beta-beryllium monoxide by G0W0+BSE → binding energy of the lowest direct exciton 0.888 eV, energy of the lowest bright exciton 9.492 eV, onset of strong absorption (10 per μm) 9.271 eV, reflectance at 589 nm 6.205 %, refractive index at 589 nm 1.663, refractive index at 193 nm 1.790; vs measured: BeO (P63mc): refractive index = 1.724 (at 589 nm); BeO (wurtzite, P63mc): exciton binding energy = 175 meV
LaVO4 [Pban] by HSE06+BSE (remark: doubtful) → binding energy of the lowest direct exciton 1.302 eV, energy of the lowest bright exciton 3.415 eV, refractive index at 589 nm with excitons 2.240
H2HgNCl [Pmma, no. 51] by G0W0+BSE → binding energy of the lowest direct exciton 0.572 eV, refractive index at 589 nm with excitons 1.927
KAsF4 [C2, no. 5] by G0W0+BSE → binding energy of the lowest direct exciton 2.234 eV, energy of the lowest bright exciton 6.330 eV, refractive index at 589 nm with excitons 1.507
KAgF2 [P63/mmc], +3% biaxial strain in the (11-20) plane by HSE06+BSE → binding energy of the lowest direct exciton 1.765 eV
SrCaPCl [P3m1, no. 156] by HSE06+BSE → binding energy of the lowest direct exciton 0.667 eV, energy of the lowest bright exciton 2.293 eV
Sr2LaTaO6 [C2/m, no. 12] by HSE06+BSE (remark: doubtful) → binding energy of the lowest direct exciton 0.729 eV, energy of the lowest bright exciton 4.851 eV, refractive index at 589 nm with excitons 2.135
C16H11IO [P1, no. 1] by HSE06+BSE → binding energy of the lowest direct exciton 1.893 eV, energy of the lowest bright exciton 2.279 eV
M'-type lutetium orthotantalate, +1.5% biaxial strain parallel to (010), zero out-of-plane strain by HSE06+BSE (remark: doubtful) → binding energy of the lowest direct exciton 1.096 eV, energy of the lowest bright exciton 5.167 eV, onset of strong absorption (10 per μm) 5.258 eV, reflectance at 589 nm 13.97 %, refractive index at 589 nm 2.194
CSe2 [Pnma] by HSE06+BSE → binding energy of the lowest direct exciton 2.229 eV
CsK2InCl6 [R3, no. 146] by HSE06+BSE → binding energy of the lowest direct exciton 1.993 eV, energy of the lowest bright exciton 3.776 eV, refractive index at 589 nm with excitons 1.728
YTi2TaO8 [I-4m2, no. 119], at the lattice parameters of LaTi2TaO8 by HSE06+BSE → binding energy of the lowest direct exciton 0.432 eV, refractive index at 589 nm with excitons 2.321
BaLaBiZrO6 [R3, no. 146] by HSE06+BSE (remark: doubtful) → binding energy of the lowest direct exciton 0.493 eV, energy of the lowest bright exciton 4.452 eV, onset of strong absorption (10 per μm) 4.316 eV, reflectance at 589 nm 15.07 %, refractive index at 589 nm 2.269
GeZr2O6 [Cm, no. 8] by HSE06+BSE → binding energy of the lowest direct exciton 0.568 eV, refractive index at 589 nm with excitons 2.113
BaSeSO6 [R3, no. 146], biaxially strained by -0.8% in the (0001) plane by HSE06+BSE → binding energy of the lowest direct exciton 2.751 eV, energy of the lowest bright exciton 3.669 eV, refractive index at 589 nm with excitons 1.669
Li5CuO4 [C2/m, no. 12], biaxially strained by -0.5% in the (100) plane by HSE06+BSE → binding energy of the lowest direct exciton 2.188 eV
SnHfSiGeO7 [P1, no. 1] by HSE06+BSE → binding energy of the lowest direct exciton 0.555 eV, energy of the lowest bright exciton 3.598 eV, refractive index at 589 nm with excitons 2.119
α-N [Pa-3], at 1.5 GPa by HSE06+BSE → binding energy of the lowest direct exciton 5.638 eV, refractive index at 589 nm with excitons 1.453; vs measured: N2 (Pa-3): refractive index = 1.252 (film, at 670 nm, 19 K, two-angle laser interferometry)
NaLaHfO4 [P4/nmm, no. 129] by G0W0+BSE (remark: doubtful) → binding energy of the lowest direct exciton 0.911 eV, refractive index at 589 nm with excitons 1.908
CaBiF5 [C2/c, no. 15] by HSE06+BSE → binding energy of the lowest direct exciton 1.158 eV, energy of the lowest bright exciton 4.899 eV, refractive index at 589 nm with excitons 1.840
BeSe [P-3m1] by HSE06+BSE → binding energy of the lowest direct exciton 0.602 eV, energy of the lowest bright exciton 4.840 eV, refractive index at 589 nm with excitons 2.465
MgY2O4 [Cmcm, no. 63] by HSE06+BSE → binding energy of the lowest direct exciton 0.543 eV, refractive index at 589 nm with excitons 2.074
Sb3AsO4F4 [P1, no. 1] by HSE06+BSE → binding energy of the lowest direct exciton 0.613 eV, energy of the lowest bright exciton 3.987 eV, refractive index at 589 nm with excitons 2.124
Rb2Ag2TiSe4 [C222] by HSE06+BSE → binding energy of the lowest direct exciton 0.547 eV
scheelite-type CaMoO4 [I41/a], +3% biaxial strain in the (110) plane by HSE06+BSE → binding energy of the lowest direct exciton 1.411 eV, energy of the lowest bright exciton 3.767 eV, refractive index at 589 nm with excitons 2.085; vs measured: unstrained CaMoO4 (powellite, I41/a): refractive index = 1.97 (at 589 nm, single listed index)
GaNbF8 [Cmmm, no. 65] by G0W0+BSE → binding energy of the lowest direct exciton 1.825 eV, refractive index at 589 nm with excitons 1.508
anhydrous calcium sulfate [Pmn2_1, no. 31] by HSE06+BSE → binding energy of the lowest direct exciton 1.472 eV, energy of the lowest bright exciton 7.022 eV, refractive index at 589 nm with excitons 1.659; vs measured: CaSO4 (anhydrite, Cmcm): refractive index = 1.58 (at 589 nm, single listed index)
Rb2NaInCl4 [P2/m], on the lattice of Rb2NaInBr4 by HSE06+BSE → binding energy of the lowest direct exciton 0.934 eV, energy of the lowest bright exciton 3.348 eV, refractive index at 589 nm with excitons 1.965
Li3AgBr4 [I-42m] by HSE06+BSE → binding energy of the lowest direct exciton 0.776 eV, energy of the lowest bright exciton 3.734 eV, refractive index at 589 nm with excitons 1.964
magnesium fluorozirconate [C2/m, no. 12] by HSE06+BSE → binding energy of the lowest direct exciton 3.655 eV, energy of the lowest bright exciton 6.568 eV, refractive index at 589 nm with excitons 1.485
LiNbO3-type lithium metatantalate by HSE06+BSE → binding energy of the lowest direct exciton 0.677 eV, energy of the lowest bright exciton 4.892 eV, refractive index at 589 nm with excitons 2.234; vs measured: refractive index = 2.176 (single crystal, n0)
rock salt strontium monoselenide, biaxially strained by -2.4% in the (001) plane by HSE06+BSE → binding energy of the lowest direct exciton 0.280 eV, energy of the lowest bright exciton 3.292 eV, refractive index at 589 nm with excitons 2.514; vs measured: unstrained SrSe (Fm-3m): refractive index = 2.22 (at 589 nm)